[r²SCAN] monoclinic ordered Ga0.75Al0.25N in Pm, No. 6, at T = 300 K: third-order anharmonic force in classically sampled thermal configurations as a percent of the harmonic force = 14, percentage of the inverse lifetime of heat-carrying phonons due to four-phonon collisions = 3, 100 × κC/(κP + κC) = 0.00
[r²SCAN] H2CoSO5 in C2/c: unit-cell edge length a = 6.863 angstrom, cell length b = 7.663 angstrom, length of lattice vector c = 7.406 angstrom, cell angle beta (conventional cell) = 116.5 ° [experimental value: a = 6.97, b = 7.595, c = 7.632 Å (monoclinic kieserite type (alpha), single crystal, 293 K, C2/c setting, single-crystal XRD, on the paper's own axes)]
[HSE] monoclinic Ga2MgS2Te2 in C2, No. 5: wavenumber of the lowest-lying optical phonon at the Brillouin zone centre (negative if imaginary) = 65.34 1/cm
[r2SCAN+U] SrCa7Mn6Ti2O23 in P1 (remark: metallic, and in good metals electrons carry most of the heat): B/G = 2.00, longitudinal sound velocity vL = 7.96 km/s, transverse wave speed cT = 4.36 km/s, average speed of sound = 4.86 km/s, Debye temperature = 649 K, minimal lattice thermal conductivity (k_min) = 1.9 W/mK
[r²SCAN] orthorhombic Ca2Cu2Pt in Immm, No. 71: computed energy band gap = 0.0 eV
[r2SCAN with HSE06 band edges] monoclinic CoO6ScSm2 in P21/c, No. 14, oxygen vacancy, Wyck. 4e, frac. coords [0.33, 0.03, 0.24] (remark: further charges may be stable): zero-phonon transition energy for electron capture by the q = +2 defect = 2.55 eV, lattice relaxation energy for electron capture by the +2 charge state = 0.79 eV, average phonon energy ⟨ħω⟩ for electron trapping at a defect of charge +2 = 65 meV, lower bound on the Huang–Rhys factor S for electron capture in charge state +2 = 12.2, photoluminescence peak energy for radiative recombination of a conduction-band electron with the defect in charge state +2 = 1.76 eV
[RS-DDH] Ga8Se3S5 in P1, Cl substituting for Se (site 1 of 3), 1 in 6: computed largest Eg near the Fermi energy = 0.868 eV
[r2SCAN with HSE06 band edges] Sr3GaN3 in P63/m, N vacancy (remark: further charges may be stable): ε(+2/+1) − Ev = 0.53 eV, Ec − ε(+2/+1) = 0.89 eV, ε(+1/0) − Ev = 1.41 eV, Ec − ε(+1/0) = 0.02 eV
[r2SCAN+rVV10] C14H8S4 in Cc: average electron effective mass = 5.00 m0
[r²SCAN] hexagonal GaSc2Te in P63/mmc, No. 194: total magnetic moment per atom = 0.0 μ_B/atom
[GGA-PBEsol] tetragonal CHf2Zr2 in P4/mmm, No. 123: wavenumber of the lowest-lying optical phonon at the Brillouin zone centre (negative if imaginary) = 96.52 1/cm
[HSE] monoclinic MnO4Sb in P2/c, No. 13: average volume per atom = 11 Å3/atom